First-principles data

formula, symmetry, system, functional, volume [Å³/atom], lab value
half-Heusler TiIrSn, -, -, r²SCAN, 19.6, -
Gd3O3N, Cmcm, -, r²SCAN, 14.8, -
RuRh2B2, R3m, -, GGA-PBE, 11.2, -
PbTaO4, "P-1, #2", -, r2SCAN+rVV10, 13.3, -
Ta, Im-3m, +3% biaxial strain in the (001) plane, spline MEAM (force field), 18.8, unstrained Ta (Im-3m): volume = 18.06 Å³/atom (diffraction)
PdRh3, "Pm-3m, #221", -, GGA-PBEsol, 13.8, -
GaBAs2, "P-4m2, #115", -, SCAN, 17.9, -
Cs2BiInCl6, Fm-3m, -, HSEsol, 35.7, -
Fr2CeI4Br2, "C2/m, #12", -, r2SCAN+rVV10, 43.5, -
ordered K0.6Na0.4Cl, "Immm, #71", +0.5% strain applied along the [010] axis, PET-MAD-S 1.6 (machine-learned potential), 27.5, -
CsBiO2, "P-3m1, #164", -, r²SCAN, 23.6, -
3R-calcium digermanide, "R-3m, #166", -, DFT-LDA, 22.5, -
CsCuCl3 (cesium copper trichloride), "I4/mcm, #140", -, r2SCAN+rVV10, 25.2, CsCuCl3 (P6122): volume = 26.94 Å³/atom (diffraction)
MgTiTeCl3, "P3m1, #156", -, r2SCAN+U+rVV10, 24.3, -
Cs2AgRhCl6, "P-3m1, #164", -, r2SCAN+rVV10, 27.6, -
Hg2AlPSe2, "Cc, #9", -, HSE, 25.8, -
K4BeAs2, R-3m, -, GGA-PBE, 35.1, volume = 34.33 Å³/atom (diffraction)
CoSiF8, P-43m, -, r2SCAN+U, 15.9, -
spinel zinc cobaltite, -, -, r²SCAN, 9.3, -
Sm-type lithium metal, -, -, r²SCAN, 20.7, "volume = 21.06 Å³/atom (20 K, diffraction)"
HfTe5 (hafnium pentatelluride), "Cmcm, #63", -, r2SCAN+rVV10, 33.6, volume = 32.95 Å³/atom (diffraction)
CaAuBi, "P-62m, #189", -, r²SCAN, 26.0, CaAuBi (F-43m): volume = 26.80 Å³/atom (diffraction)
zinc-blende Si0.5Ge0.5, "F-43m, #216", -, GFN1-xTB (tight binding), 23.1, -
BS (boron monosulfide), "I4/m, #87", -, r²SCAN, 13.6, -
LuOBr (lutetium oxybromide), "P4/nmm, #129", -, vdW-DF3-opt2, 19.5, "volume = 19.73 Å³/atom (293 K, diffraction)"
Ca3La3Sb4, "I4mm, #107", -, r²SCAN, 33.4, -
Pd6As2Se11, "P1, #1", -, r²SCAN, 25.1, -
Ca2TeI2, "P-3m1, #164", -, r2SCAN+rVV10, 37.0, -
TlGaTe2 (thallium gallium telluride), "I4/mcm, #140", -, r2SCAN+rVV10, 30.6, volume = 30.48 Å³/atom (diffraction)
Cs2U2O7 (cesium diuranate), "C2/m, #12", -, r2SCAN+U, 19.9, -
Rh3CdIn2, P4/mmm, -, r²SCAN, 16.4, -
WPdSi, "F-43m, #216", -, RPBE, 17.4, -